DFT results

Calculations on PdSc$_2$O$_4$ in No. 64 with r2SCAN yield a theoretical energy gap of 1.58 eV. With HSE06, we obtain for InGa$_2$N$_3$ in No. 156 (ε$_{biax}$ = -1.2% in the (0001) plane) a theoretical energy gap of 1.57 eV. Calculations on Sc2Al3N5 in Imm2 with TPSSh yield a theoretical energy gap of 3.44 eV. With GW (G0W0 from r2SCAN), we obtain for SnGe3Te4 in Pmn21 a theoretical energy gap of 0.83 eV. Calculations on FePt$_2$ in No. 194 with r2SCAN yield a theoretical energy gap of 0.00 eV. Calculations on InGaS$_3$ in No. 11 (using the InGaSe$_3$ cell parameters) with HISS yield a theoretical energy gap of 2.09 eV. When unstrained InGaS3 (P61) is measured, the band gap is 2.73 eV (imaging spectroscopic ellipsometry). Calculations on MgIn$_2$S$_4$ (magnesium indium sulfide) in No. 2 with HSE06 yield a theoretical energy gap of 2.66 eV. Calculations on the (100) Li$_2$InSbSe$_4$ surface in No. 119 (d$_{slab}$ = 13.9 Å) with BEEF-vdW yield a theoretical energy gap of 0.00 eV. With MS2, we obtain for MgGa2SnN4 in Amm2 a theoretical energy gap of 0.21 eV. With r2SCAN+rVV10, we obtain for PdNF in No. 2 a theoretical energy gap of 0.00 eV. Calculations on TiPt in P21/m with r2SCAN yield a theoretical energy gap of 0.00 eV. With HSE06, we obtain for Mg$_4$Pd$_6$SbAs in No. 12 a theoretical energy gap of 0.00 eV. Calculations on YSc$_5$Zn$_4$ in No. 123 with r2SCAN yield a theoretical energy gap of 0.00 eV. With HSE06, we obtain for CuNpO$_2$(TeO$_3$)$_2$ in No. 2 a theoretical energy gap of 2.84 eV. With LDA, we obtain for C$_4$N$_5$S$_3$ in No. 2 (at a pressure of 4 GPa) a theoretical energy gap of 0.00 eV. With HSE06, we obtain for C15H11ClN4 in P-1 a theoretical energy gap of 2.82 eV.